First-principles data

Task: estimate the DFT-r2SCAN result for 9R-barium ruthenate (space group R-3m) (+1.6% uniaxial strain along [0001]).
Answer: near-Fermi-level density of states (DOS, window half-width ≈ 0.4 eV) 0.585 states/eV per atom, total energy per atom referenced to zero strain 2.419 meV atom⁻¹ and σ_uniaxial (tensile > 0) 3.491 GPa

Q: What does r2SCAN with HSE06 band edges give for the a-HfO2–largely disordered Ni3Hf interface, interfacial oxygen 4.5 nm⁻² (remark: a learned potential made the glass; doubtful)?
A: The E_F − E_v at the interface is 3.921 eV.

Experiment gives Ru2Ir (alloy, P63/mmc) a bulk modulus of 316 GPa (X-ray diffraction in a diamond anvil cell).
Q: What does r2SCAN+rVV10 give for orthorhombic Ru2Ir (space group Cmcm)?
A: The K_0 is 366 GPa.

Task: estimate the r2SCAN+U+rVV10 result for Cs2MoCl6 (space group Fm-3m).
Answer: magnetic moment 0.22 μB per atom

Task: estimate the DFT-HSE06 result for Se on Si's site in amorphous Si3N4 (mean over sites) (remark: this method missed its lab check in oxides; a learned potential made the glass; only 1 of 6 sites gave a value).
Answer: vertical charge transition level above the VBM, charge +1 to +2 -0.25 eV, vertical CTL (+1 → +2) depth from the CBM 4.44 eV, vertical charge transition level above the VBM, charge 0 to +1 -0.16 eV and vertical CTL (0 → +1) depth from the CBM 4.64 eV

Task: estimate the r2SCAN+rVV10 result for monoclinic Pb5SnSe6 (space group C2/m).
Answer: average Bader volume per Pb atom 25.6 Å³, average Bader volume per Sn atom 24.0 Å³ and average Bader volume per Se atom 31.9 Å³

Task: estimate the r2SCAN with HSE06 band edges result for v_Na in monoclinic Na3BP2 (space group P21/c) (site 4e at 0.22 0.03 0.39) (remark: further charges may be stable).
Answer: (0/−) defect level above the top of the valence band 0.49 eV and (0/−) defect level below the bottom of the conduction band 2.12 eV

Q: What does DFT-r2SCAN give for MgCdB4C4 (space group P2/m)?
A: The Mg–neighbour distance averaged over the 12 closest atoms is 2.398 Å and the Cd–neighbour distance averaged over the 12 closest atoms is 2.612 Å.

Task: estimate the DFT-r2SCAN result for orthorhombic Ta4W3Pd (space group Pmmm).
Answer: principal EFG component V_zz at the Pd site 7.12 ×10²¹ V/m², palladium electric field gradient (EFG) asymmetry parameter 0.44, magnitude of C_Q(Pd) 114 MHz and highest NQR transition frequency for Pd 32.9 MHz

Q: What does DFT-r2SCAN give for migration of the S_P–v_P pair in GaP (gallium(III) phosphide) (2+ charge state) (remark: The guest and the vacancy have formal charges of one sign, so they may repel, and be kept together only by the definition)?
A: The E_m (3D) is 2.59 eV and the highest saddle-point energy for solute jumps is 2.10 eV.

Q: What does DFT-PBEsol give for rhombohedral Mg2ScWS6 (space group R3)?
A: The elastic stiffness c33 is 128.2 GPa, the elastic stiffness c44 is 47.03 GPa, the highest zone-center phonon frequency of the computed cell is 414.8 cm⁻¹, the Voigt-Reuss-Hill Poisson ratio ν_VRH is 0.300, the polycrystalline P-wave velocity is 5.850 km s⁻¹ and the polycrystalline shear wave velocity is 3.124 km s⁻¹.

Task: estimate the DFT-PBEsol result for Pt3PdNi4 (space group P4mm).
Answer: near-Fermi-level density of states (DOS, window half-width ≈ 0.2 eV) 1.498 states/eV per atom, electron spin polarization in an energy window around E_F -53.13 % and largest local magnetic moment (spin contribution) 0.816 μ_B

Q: What does DFT-r2SCAN give for La5Rh2 (space group C2/c)?
A: The average partial charge on lanthanum by Bader partitioning is 0.80 e and the average partial charge on rhodium by Bader partitioning is -2.01 e.

Q: What does DFT-r2SCAN give for 6H-rubidium magnesium fluoride?
A: The largest ω_LO among the polar modes is 535 cm⁻¹.

Task: estimate the DFT-HSE06 result for CoAlSi (space group P21/m) (at 6 GPa).
Answer: near-Fermi-level density of states (DOS, window half-width ≈ 0.2 eV) 0.348 states/eV per atom

Q: What does DFT-PBEsol give for orthorhombic BeSiN2 (space group Pna21) (+1.6% biaxial strain in the (001) plane, other dimensions held)?
A: The static dielectric constant ε_0 is 9.1.

Q: What does DFT-r2SCAN give for monoclinic Pd8Au2In (space group C2/m)?
A: The average partial charge on palladium by Bader partitioning is -0.08 e, the average partial charge on gold by Bader partitioning is -0.14 e and the average partial charge on indium by Bader partitioning is 0.89 e.

Task: estimate the a thermal average over PBEsol's bands (fitted to HSE06's) result for LiCd2InS4 (space group Cm).
Answer: n-type conductivity effective mass from HSE06 bands 0.249 m0

Q: What does DFT-r2SCAN give for monoclinic LaTiTaO6 (space group C2)?
A: The elastic stiffness constant C44 is 76.5 GPa, the elastic stiffness constant C55 is 73.7 GPa, the elastic stiffness constant C66 is 36.2 GPa, the elastic stiffness constant C15 is -31.2 GPa, the elastic stiffness constant C25 is -17.8 GPa and the elastic stiffness constant C35 is -46.6 GPa.

In experiments on unstrained BaWO4 (scheelite, I41/a), the highest zone-centre phonon is 926 cm⁻¹ (single crystal, 300 K, Raman scattering).
Task: estimate the DFT-r2SCAN result for scheelite-type BaWO4 (space group I41/a) (-3% biaxial strain in the (001) plane, other dimensions held) (remark: without LO-TO splitting).
Answer: highest-frequency Γ mode without LO–TO splitting 955 cm⁻¹

Q: What does DFT-r2SCAN give for tetragonal CeCdAsO (space group P4/nmm)?
A: The VB1–VB2 splitting in the spin channel of the VBM is 0.00 eV.

Q: What does DFT-PBEsol give for tetragonal GeSiC2 (space group P-4m2) (+1% biaxial strain in the (001) plane)?
A: The total energy per atom referenced to zero strain is 2.547 meV atom⁻¹ and the average in-plane normal stress (+ tensile, − compressive) is 3.818 GPa.

Task: estimate the DFT-r2SCAN result for rhombohedral Co3Ni2 (space group R-3m).
Answer: average Bader volume per Co atom 10.6 Å³ and average Bader volume per Ni atom 10.7 Å³

Task: estimate the r2SCAN + SOC result for tetragonal Sr4SnTe5 (space group I4/mmm) (remark: The undoped crystal's own electrons and holes change the coefficient by 10 μV/K or more up to 10¹⁸ per cm³ at 900 K, and the second set's often at heavier doping and lower temperature too. Those values hang on the gap, and on giving electrons and holes the same relaxation time. r2SCAN usually makes a gap too narrow. HSE06 gives these bands a gap of 1.07 eV).
Answer: intrinsic a-axis thermopower at 600 K 28 μV/K and intrinsic a-axis thermopower at 900 K -20 μV/K